First-principles data

Crystal  Symmetry  System  Functional  Remark  Result  expt.
CaSb₄TeY₄  I4/m  Hᵢ defect  r²SCAN  in a cell of 10 atoms  binding energy of one added H atom -1.07 eV; volume that one added H atom takes up 1.4 Å³  -
CmMnSbO  P4/nmm  -  r²SCAN  -  theoretical band gap 0.50 eV  -
KLaTe₂  R3̄m  -  r²SCAN  -  energy of formation -1.77 eV per atom  -
Ga  P1̄  -  r²SCAN  -  states at the Fermi level per eV per atom of its element (Ga 4s) 0.079; states at the Fermi level per eV per atom of its element (Ga 4p) 0.25  -
In₄PdSc₅  P4/mmm  -  r²SCAN  -  elastic constant (C11) 104 GPa; elastic constant (C12) 61.0 GPa; elastic constant (C13) 66.1 GPa; elastic constant (C33) 99.6 GPa; elastic constant (C44) 57.1 GPa; elastic constant (C66) 48.5 GPa  -
AsGa₂N  R3m  pressurized to 3 GPa  PBEsol  -  volume 16.2 Å³ per atom  -
barite-type BaO₄Se  -  hole transport  HSE06 + spin-orbit coupling  The holes are so heavy that they may hop rather than move in bands, which the calculation assumes  Seebeck coefficient at 300 K (doping 1e+18 per cm³) 737 μV/K; Seebeck coefficient at 300 K (doping 1e+19 per cm³) 539 μV/K; Seebeck coefficient at 300 K (doping 1e+20 per cm³) 342 μV/K; Seebeck coefficient at 300 K (doping 1e+21 per cm³) 159 μV/K  -
Mg4Zn4Sn7As16  P-4  -  r²SCAN+rVV10  -  density 4.96 g/cm³; energy above competing phases 126 meV/atom; cohesive energy 3.02 eV/atom; states at Fermi level 0.39 per eV per atom  -
Al₂CaGa₄  Cmcm  -  r²SCAN  -  states at the Fermi level 0.30 per eV per atom  -
Ru(0001) coating on corundum-structured Al₂O₃(112̄0)  -  -  r²SCAN+rVV10 with HSE06 band edges  -  electron barrier 3.60 eV  -
LaO₁₂Sr₃Ta₃  R3m  n-type carriers  r²SCAN + spin-orbit coupling  -  Seebeck coefficient at 300 K (doping 1e+18 per cm³) -574 μV/K; Seebeck coefficient at 300 K (doping 1e+19 per cm³) -379 μV/K; Seebeck coefficient at 300 K (doping 1e+20 per cm³) -206 μV/K; Seebeck coefficient at 300 K (doping 1e+21 per cm³) -78 μV/K  -
AuOsRuSc₃  I4/mmm  -  r²SCAN  -  density 9.994 g/cm³; mean distance to the nearest neighbour 2.776 Å; lattice constant a 4.625 Å; lattice constant c 19.36 Å; mean distance from Ru to its 8 nearest neighbours 2.776 Å; mean distance from Os to its 8 nearest neighbours 2.776 Å  -
Bi₂OS₂  C2/m  -  r²SCAN+rVV10  without LO-TO splitting  top optical phonon 578 cm⁻¹  -
ordered ScMg₀.₅Zn₂.₅  Amm2  -  r²SCAN  -  shear modulus 40.2 GPa; Young's modulus 103 GPa; Poisson ratio 0.28; density 5.40 g/cm³; hydrostatic bulk modulus 78.3 GPa; universal anisotropy index 0.72  -
ordered Hf₀.₅Ti₁.₅C  P3̄m1  -  r²SCAN  -  field gradient Vzz (Hf) -1.05 ×10²¹ V/m²; field gradient's asymmetry (Hf) 0.00; quadrupole coupling size (Hf) 85.2 MHz; highest NQR line (Hf) 18.3 MHz; field gradient Vzz (Ti) 1.59 ×10²¹ V/m²; field gradient's asymmetry (Ti) 0.27  -
Cl₂INY₂  C2/m  -  HSE06  -  theoretical least direct gap 2.89 eV; theoretical band gap with spin-orbit coupling 2.74 eV  -
C₂H₅N₃O₃  Cc  -  r²SCAN+D3(BJ)  -  volume 8.1 Å³ per atom  volume 8.42 Å³/atom (77 K, diffraction)
AgHf  P2₁/m  -  PBEsol  doubtful: it relaxed to a cell whose proportions differ from the given one's by over 8%  bulk modulus 122 GPa  -
O₄PtZn₂  P4₃22  n-type carriers  HSE06 + spin-orbit coupling  -  Seebeck coefficient at 900 K (doping 1e+18 per cm³) -704 μV/K; Seebeck coefficient at 900 K (doping 1e+19 per cm³) -506 μV/K; Seebeck coefficient at 900 K (doping 1e+20 per cm³) -310 μV/K; Seebeck coefficient at 900 K (doping 1e+21 per cm³) -130 μV/K  -
La2Cu2O2TeSe  P4mm  holes  r²SCAN + spin-orbit coupling  -  highest power factor over relaxation time (300 K) 4.8 ×10¹⁰ W/(m K² s); highest power factor over relaxation time (600 K) 16 ×10¹⁰ W/(m K² s); highest power factor over relaxation time (900 K) 29 ×10¹⁰ W/(m K² s)  -
CuHgInTe₃  Cm  -  r²SCAN + spin-orbit coupling  The undoped crystal's own electrons and holes change the coefficient by 10 μV/K or more up to 10¹⁹ per cm³ at 300 K, up to 10¹⁹ at 600 K and up to 10²⁰ at 900 K, and the second set's often at heavier doping and lower temperature too. Those values, of which some even have their sign reversed, hang on the gap, and on giving electrons and holes the same relaxation time. r2SCAN usually makes a gap too narrow. HSE06 gives these bands a gap of 0.34 eV  undoped Seebeck coefficient with scattering by density of states (300 K) -79 μV/K; undoped Seebeck coefficient with scattering by density of states (600 K) -54 μV/K; undoped Seebeck coefficient with scattering by density of states (900 K) -44 μV/K  -
Al₃MoRu₄  P4/mmm  -  r²SCAN  -  field gradient Vzz (Mo) -0.40 ×10²¹ V/m²; field gradient's asymmetry (Mo) 0.00; quadrupole coupling size (Mo) 0.215 MHz; highest NQR line (Mo) 0.065 MHz; field gradient Vzz (Ru) 2.65 ×10²¹ V/m²; field gradient's asymmetry (Ru) 0.06  -
C₇H₁₂O₆  P2₁  -  r²SCAN+rVV10  -  energy above hull 203 meV/atom; cohesive energy 4.53 eV/atom; density 1.64 g/cm³  -
Au₅Cu₄Ge  P4/mmm  -  r²SCAN  -  unscreened plasma energy of free electrons 7.15 eV; least unscreened plasma energy over polarisations 6.99 eV; plasmonic quality −ε1/ε2 at 633 nm 1.1; sunlight absorbed by an opaque piece 23 %; daylight through a 10 nm film 32 %; width of hyperbolic range 0.00 eV  -